According to r2SCAN, the (100) MgPdAgGa surface (space group F-43m, No. 216) (terminated by half a plane of PdAg over MgGa) has a work function of 4.24 eV.
According to HSE06, CdZnSi2O6 (space group P3m1, No. 156) has a calculated smallest direct gap of 1.671 eV and a median energy of the optical transitions of 10.85 eV.
At the r2SCAN level, MgCuSi (space group Imm2, No. 44) shows a reflectance (450 nm) of 60 %, a reflectance (550 nm) of 57 %, a reflectance (633 nm) of 49 % and a reflectance (650 nm) of 49 %.
Experiment gives SrSnO3 (Pnma) a volume of 13.07 Å³/atom (diffraction). According to r2SCAN, tetragonal SrSnO3 (space group I4/mcm) has a volume of 13.2 Å³ per atom.
At the HSE06 level, a neutral Li interstitial in tetragonal YOCl (space group P4/nmm) (24-atom cell) shows a calculated widest gap near the Fermi level of 5.227 eV, a calculated gap between filled and empty levels of 0.256 eV, a net spin moment of the cell of 0.998 μB and a largest spin moment on one atom of 0.102 μB.
At the r2SCAN+rVV10 and r2SCAN level, Bi4MgTe7 (space group P-3m1, No. 164) shows a strongest infrared line of 73 cm-1, a strongest infrared line's intensity of 1714 km/mol, a total infrared intensity of 6101 km/mol and a highest polar longitudinal frequency of 234 cm-1.
According to HSE06, Ba4Ta3VO12 (space group Im-3m, No. 229) has a sizes of the largest moments within atomic spheres (V) of 2.07 μB.
According to PBEsol, InAl4AsPSb3 (space group Cm) has a formation energy of -0.21 eV per atom.
According to r2SCAN, MoCoGa (space group I4mm) has a shear modulus of 96.9 GPa, a Young's modulus of 249 GPa, a Poisson ratio of 0.28, a density of 9.46 g/cm³, a hydrostatic bulk modulus of 191 GPa and a universal anisotropy index of 0.65.
According to r2SCAN+U, Sr3Fe2RhO9 (space group P-3m1, No. 164) has a mean Bader basin volume (Sr) of 15.8 Å³, a mean Bader basin volume (Fe) of 7.2 Å³, a mean Bader basin volume (Rh) of 9.4 Å³ and a mean Bader basin volume (O) of 12.4 Å³.
According to r2SCAN+rVV10, Sc8GeTe12 (space group P-3m1) has a shear modulus of 27 GPa and a Young's modulus of 65 GPa.
According to G0W0@r2SCAN, ScHf2TaC4 (space group R-3m, No. 166) (start: r²SCAN) has a lifetime of electrons at 2 eV by G0W0 of 14.7 fs, an inelastic mean free path of electrons at 2 eV by G0W0 of 8.5 nm, a lifetime of holes at 2 eV by G0W0 of 6.5 fs, an inelastic mean free path of holes at 2 eV by G0W0 of 1.7 nm and an inelastic mean free path of electrons at 5 eV by G0W0 of 2.0 nm.